Reported measurements

In the laboratory, CuZn (β-brass, CsCl type, Pm-3m, Z = 1, 298 K) shows a cell volume V of 25.41 Å³.
According to lab measurements, C8H12ClCu (P-1, 44 atoms per cell, 173 K, diffraction) has a cell volume V of 433.5 Å³.